| crystal | symmetry | system | experiment | functional | remark | result |
|---|---|---|---|---|---|---|
| rhombohedral SnPb<sub>3</sub>O<sub>6</sub> | R-3, rhombohedral | - | - | GLLB-SC | - | computed bandgap energy 1.76 eV |
| rhombohedral In<sub>4</sub>BiAgS<sub>8</sub> | R3m, rhombohedral | - | - | r2SCAN with spin–orbit coupling | The undoped crystal's own electrons and holes change the coefficient by 10 μV/K or more up to 10¹⁸ per cm³ at 300 K, up to 10¹⁹ at 600 K and up to 10²⁰ at 900 K, and the second set's often at heavier doping and lower temperature too. Those values, of which some even have their sign reversed, hang on the gap, and on giving electrons and holes the same relaxation time. r2SCAN usually makes a gap too narrow. HSE06 gives these bands a gap of 0.66 eV | intrinsic Seebeck coefficient along the a axis at room temperature -367 uV/K; intrinsic Seebeck coefficient along the a axis at 600 K -198 uV/K; intrinsic Seebeck coefficient along the a axis at 900 K -154 uV/K; thermoelectric power of the undoped crystal parallel to the c axis at room temperature -286 uV/K; thermoelectric power of the undoped crystal parallel to the c axis at 600 K -160 uV/K; thermoelectric power of the undoped crystal parallel to the c axis at 900 K -132 uV/K |
| orthorhombic Sn<sub>2</sub>Al<sub>2</sub>AgLiSe<sub>8</sub> | Imm2, orthorhombic | +1.5% uniaxial strain along [001], other dimensions held | - | HSE12s | - | computed E<sub>g</sub>^dir 0.871 eV; median photon energy hν for optical transitions 5.286 eV |
| hexagonal Ga<sub>3</sub>In | P6<sub>3</sub>/mmc, hexagonal | - | - | r²SCAN | - | computed bandgap energy 0.00 eV |
| Ag2CdSnSe4 | I-42m | - | - | r2SCAN+rVV10 | has imaginary modes; may be too low, without LO-TO splitting | highest phonon frequency ω<sub>max</sub> 242 1/cm |
| orthorhombic IrCsPoO<sub>6</sub> | Imma, orthorhombic | - | - | r²SCAN | - | computed band gap with SOC 0.00 eV |
| orthorhombic TaAl<sub>2</sub>O<sub>5</sub> | Pnnm, orthorhombic | - | - | r²SCAN | - | density 5.37 g cm⁻³; energy above the convex hull of competing phases 106 meV/atom; E<sub>coh</sub> per atom 6.73 eV/atom |
| tetragonal Zn<sub>2</sub>MgO<sub>3</sub> | I4/mmm, tetragonal | at 4.5 GPa | Zn2MgO3 (alloy, P63mc): band gap = 3.99 eV (film, optical transmission) | HSE | - | computed bandgap energy 3.52 eV |
| Cs2GeCl6 | Fm-3m | at 300 K | - | r2SCAN+rVV10 | - | cutoff frequency for 50% of the phonon heat transport in 100 nm grains 37 1/cm; cutoff frequency for 90% of the phonon heat transport in 100 nm grains 78 1/cm |
| monoclinic SnTiO<sub>3</sub> | P2<sub>1</sub>/m, monoclinic | H interstitial defect | - | r2SCAN+rVV10 with HSE06 band edges | further charges may be stable | zero-phonon line (ZPL) for hole capture at q = 0 2.16 eV; E<sub>rel</sub> (h⁺ capture at q = 0) 0.75 eV; mean phonon energy of the q → q + 1 hole-capture transition with q = 0 76 meV; lower-bound estimate of the Huang–Rhys parameter S for hole trapping in charge state 0 9.9; classical activation energy for non-radiative capture of a hole by the defect with charge 0 0.66 eV; PL peak position for radiative hole capture by the 0 charge state 1.41 eV |
| monoclinic PaLiKS<sub>3</sub> | P2<sub>1</sub>/m, monoclinic | - | - | r2SCAN+rVV10 | - | conduction-band effective mass along b 5.1 m_e; effective mass of electrons at an angle of 6° to the crystallographic a axis 15 m_e |
| melilite-type Be<sub>2</sub>Dy<sub>2</sub>GeO<sub>7</sub> | - | - | - | r²SCAN | - | E<sub>f</sub> -3.15 eV/atom |